We ran CHGNet 0.3.0 (machine-learned potential) on Cd5STe4 (R3m) and found that its volume per atom is 34.1 Å^3/atom.
We ran r2SCAN+rVV10 on barium magnesium uranium telluride (Ba$_{2}$MgUTe$_{5}$) (Cmc2$_{1}$) and found that its volume per atom is 36.1 Å^3/atom.
We ran r²SCAN on Zr2Co2Ge2C (C2/m) and found that its volume per atom is 14.3 Å^3/atom.
We ran r²SCAN on CoPd3 (Pm-3m) and found that its volume per atom is 14.2 Å^3/atom.
We ran r²SCAN on IrSi64 (P-43m) and found that its volume per atom is 19.9 Å^3/atom.
When intermetallic Hf$_{5}$Ga$_{3}$ (P6$_{3}$/mcm) is calculated with r²SCAN, the volume per atom is 19.5 Å^3/atom. In experiments on Hf5Ga3 (P63/mcm), the volume is 19.48 Å³/atom (diffraction).
We ran PBEsol on Be$_{2}$Zn$_{2}$SeS$_{3}$ (Cm) and found that its volume per atom is 17.2 Å^3/atom.
When intermetallic Ti$_{2}$Cu$_{3}$Ag$_{3}$ (Pmm2) (1/1 superlattice) is calculated with EAM (force field), the volume per atom is 15.7 Å^3/atom.
We ran r2SCAN+U on barium dysprosium nickel oxide (BaDy$_{2}$NiO$_{5}$) (Pnma) and found that its volume per atom is 13.6 Å^3/atom. In the lab, BaDy2NiO5 (Immm) shows a volume of 13.75 Å³/atom (diffraction).
We ran r2SCAN+rVV10 on Mg2In2Se5 (P-3m1) and found that its volume per atom is 25.6 Å^3/atom.
We ran r²SCAN on Sr2Cu2O5 (Pbam) and found that its volume per atom is 12.3 Å^3/atom.
When SiO(SeO$_{3}$) (C2/m) is calculated with r2SCAN+rVV10, the volume per atom is 14.6 Å^3/atom.